Simulation summary

formula & symmetry & theory & formation energy [eV per atom] & experiment \\
\hline
Sc2In3YSb6 & P3m1 & r²SCAN & -0.52 & - \\
SrLuCuS3 & Cmcm & r²SCAN & -1.92 & - \\
C$_{12}$H$_8$N$_4$Nd$_2$O$_{14}$ & #15 & r2SCAN+rVV10 & -1.14 & - \\
GeMgS$_4$Zn & #82 & mBEEF & -0.87 & - \\
Na2MnGeF6 & R3 & r2SCAN+U & -2.67 & - \\
CuHfRh$_2$ & #123 & r2SCAN+SOC & -0.69 & - \\
Te$_4$Zr$_5$ & #87 & r²SCAN & -0.96 & - \\
AlBiCsH & #156 & r2SCAN+D3(BJ)-ATM & -0.38 & - \\
spinel CuS$_4$V$_2$ & - & BEEF-vdW & -0.77 & - \\
BaPdSr$_2$ & #52 & r²SCAN & -0.35 & - \\
Au$_2$MoTi$_5$ & #115 & r2SCAN+D3(BJ)-ATM & -0.35 & - \\
Ag$_2$MnS$_4$Si & #121 & r²SCAN & -0.63 & - \\
CoFeLi$_4$S$_4$ & #156 & r²SCAN & -1.06 & - \\
Li2MgCr3(SO4)6 & P1 & r2SCAN+U & -1.90 & - \\
chalcopyrite AgInSe2 & I-42d & PET-MAD-S 1.6+D3(BJ) (machine-learned potential) & -0.50 & formation enthalpy -241.8 kJ/mol, or -0.6265 eV/atom \\
LaNa$_2$O$_6$Pu & #14 & r2SCAN+U & -2.62 & - \\
Ba$_6$HfO$_8$ & #225 & r²SCAN & -3.00 & - \\
Fe3Co & P4/mmm & r²SCAN & -0.12 & - \\
Ga$_3$PtRu$_2$Sc$_3$ & #189 & r²SCAN & -0.76 & - \\
F$_6$KPtRb & #149 & HSE06 & -2.25 & - \\
SrSiN2 & P21/c & r2SCAN+rVV10 & -1.46 & - \\
Cu$_3$SbSe$_4$ & #121 & MS2 & -0.11 & formation enthalpy -178.6 kJ/mol, or -0.2314 eV/atom (powder, 298 K, EMF) \\
F$_6$GeSr & #148 & r²SCAN & -3.31 & - \\
AgGd$_2$Si$_3$ & #44 & r²SCAN & -0.64 & - \\